Computed values

Hf2AlSn3 (space group Amm2), 119Sn Mössbauer spectrum; r²SCAN; mean isomer shift against CaSnO3 or SnO2 1.91 mm/s
Pa<sub>3</sub>Sb<sub>4</sub> (space group I-43d); r²SCAN+rVV10; density 10.21 g/cm³; energy above competing phases -36 meV/atom; cohesive energy 5.19 eV/atom
MoSi2-type AlCr<sub>2</sub>, uniaxial [100] strain of +2%; GGA-PBEsol (remark: without LO-TO splitting); highest zone-center phonon 392 cm⁻¹
chalcopyrite CuAlTe<sub>2</sub>(110) with a fcc Au(111) overlayer, lattice match 2; r²SCAN+rVV10; shortest distance across 2.55 Å; interface dipole 0.783 eV
CaF<sub>3</sub>In (space group R3m); r²SCAN shifted to the HSE06 gap; onset of direct absorption at 1 per μm 4.38 eV; calculated onset above band gap 0.42 eV; onset of direct absorption at 10 per μm 4.43 eV; direct absorption at 589 nm 0.00 per μm; efficiency of an ideal solar cell 0.5 μm thick by direct absorption 0.0 %
Cl<sub>2</sub>HfI<sub>2</sub> (space group P2/c); r²SCAN+rVV10; electron density of states mass 4.2 m_e; effective density of conduction states at 300 K 2.1e+20 per cm³; distance to the next conduction band 0.00 eV; hole mass 2.0 m_e; hole density of states mass 8.3 m_e; effective density of valence states at 300 K 6e+20 per cm³
Ba(IO<sub>3</sub>)<sub>2</sub> (barium iodate) (space group C2/c); r²SCAN; mean Bader basin volume (Ba) 24.2 Å³; mean Bader basin volume (I) 18.6 Å³; mean Bader basin volume (O) 16.5 Å³
Ag<sub>5</sub>Au<sub>4</sub>Pt<sub>2</sub> (space group P2/m); r²SCAN; resistivity times mean free path along worst axis 27.5 ×10⁻¹⁶ Ω m²
Bi<sub>3</sub>Zr<sub>4</sub> (space group I-43d), neutral Zr self-interstitial (Zr<sub>i</sub>), 28-site supercell; HSE12s; density of states within about 0.4 eV of the Fermi level 0.564 states/eV per atom
CdMgSSe (space group P3m1); GGA-PBEsol (remark: without LO-TO splitting); highest zone-center phonon 362 cm⁻¹
bcc Cs(111) with a body-centered tetragonal In(101) overlayer; r²SCAN+rVV10; work of separation 0.774 J/m²; shortest distance across 3.79 Å; contact potential 1.98 eV
Ca<sub>3</sub>InNa<sub>3</sub>P<sub>4</sub>(21-30) surface (space group P6<sub>3</sub>mc), top layer Na (out of NaCa), then Ca, Na (out of NaInP), P, P, NaCa, P, InP (out of NaInP), Ca (out of NaCa) and NaCa, from the bulk band edges; HSE06; surface ionization energy 2.82 eV
MnTe<sub>2</sub> (manganese ditelluride) (space group P6<sub>3</sub>/mmc); vdW-DF2 (remark: not the ground state); volume 30.3 Å³ per atom; vs experiment: MnTe2 (Pa-3): volume = 27.89 Å³/atom (diffraction)
SrAu2Zn3 (space group P6/mmm); r²SCAN; reflectance (450 nm) 63 %; reflectance (550 nm) 72 %; reflectance (633 nm) 73 %; reflectance (650 nm) 74 %
BeGeLi<sub>2</sub>O<sub>4</sub> (space group I-4); r²SCAN; mean Bader charge (Li) 0.89 e; mean Bader charge (Be) 1.76 e; mean Bader charge (Ge) 2.42 e; mean Bader charge (O) -1.49 e
Mo<sub>5</sub>Nb<sub>2</sub>Ti<sub>5</sub> (space group C2/m); r²SCAN; width of hyperbolic range 0.00 eV; mean interband ε2 from 800 to 2500 nm 63
GaNiS<sub>7</sub>Sm<sub>3</sub> (space group P6<sub>3</sub>), T = 300 K; r²SCAN; frequency below which heat is carried in 100 nm grains (50%) 43 cm-1; frequency below which heat is carried in 100 nm grains (90%) 107 cm-1
BiCa<sub>2</sub>IrO<sub>8</sub> (space group Cmmm); r²SCAN shifted to the HSE06 gap; refractive index at long wavelengths 2.71; electronic permittivity 7.34; refractive index at 589 nm 3.57; birefringence at long wavelengths 0.633; birefringence at 589 nm 1.309; onset of direct absorption at 1 per μm 1.55 eV
Na<sub>2</sub>SO<sub>3</sub> (disodium sulfite) (space group P-3), element: S, hole: whole; r²SCAN, with a whole hole; first inflection of the S K edge with a whole hole 2477.5 eV; first peak of the S K edge with a whole hole 2478.0 eV; cross-section at the first peak of the S K edge with a whole hole 0.729 Mb; tallest peak of the S K edge with a whole hole 2478.0 eV
HoAgPb (space group P63mc); HSE06 (remark: 4f levels left out); calculated band gap 0.00 eV
Cr<sub>2</sub>MgO<sub>5</sub> (space group Cmcm); PBEsol+DMFT; largest lasting moment of a d shell in the paramagnet 1.857 μB; largest instantaneous moment of a d shell 2.305 μB
EuZrP₂ (space group R-3m, rhombohedral); r²SCAN; states at the Fermi level per eV per atom of its element (Eu 5d) 0.093; states at the Fermi level per eV per atom of its element (Eu 4f) 1.37; states at the Fermi level per eV per atom of its element (Zr 4d) 0.22; states at the Fermi level per eV per atom of its element (P 3p) 0.12
C<sub>10</sub>H<sub>26</sub>Cl<sub>2</sub>MgN<sub>6</sub>O<sub>8</sub> (space group P-1); r²SCAN+rVV10; distance to the next valence band 0.19 eV
BeHg<sub>3</sub>Te<sub>5</sub>Zn (space group Pm), ε<sub>biax</sub> = -2% in the (001) plane; PBE0; calculated smallest direct gap 1.367 eV
RbPuCl6 (space group P-31c); r²SCAN+U; energy above hull 60 meV/atom; density 3.31 g/cm³
Ca<sub>7</sub>HfN<sub>6</sub> (space group Ibam); r²SCAN; volume 17.2 Å³ per atom
SSe<sub>3</sub>Sn<sub>3</sub>Te<sub>2</sub> (space group P3m1); rev-vdW-DF2; lowest optical phonon at the zone centre (negative if imaginary) 18.47 cm⁻¹
SrMnTeO6 (space group P312); GGA-PBEsol; hole mass (harmonic mean over directions) 3.686 m_e; shear modulus (Hill average) 50.52 GPa; Young's modulus (Hill average) 130.8 GPa; elastic constant C11 231.8 GPa; elastic constant C12 104.4 GPa; elastic constant C13 58.15 GPa
Fe<sub>3</sub>Ga<sub>3</sub>Si<sub>2</sub> (space group P-1), double counting: fixed, bands: pbesol, kelvin: 300; PBEsol+DMFT at 300 K with a fixed double counting; magnetic ions' share of the states at the poorer edge of the gap by DMFT, taken as 0 if there is no gap or a wide band sets it 0.00 %
CsCuO<sub>2</sub> (space group Cmcm); r²SCAN+U; magnetic moment 0.00 μB per atom
O<sub>9</sub>V<sub>2</sub>Zn<sub>4</sub> (space group P-3c1); r²SCAN; electronic permittivity 6.13; ionic permittivity 22.2; refractive index 2.48; birefringence 0.137; reflectance below the gap 0.180; electronic polarisability 22.7 Å³ per formula unit
C<sub>14</sub>H<sub>8</sub>S<sub>2</sub> (space group P2<sub>1</sub>/c); r²SCAN+rVV10; elastic constant (C46) 0.8 GPa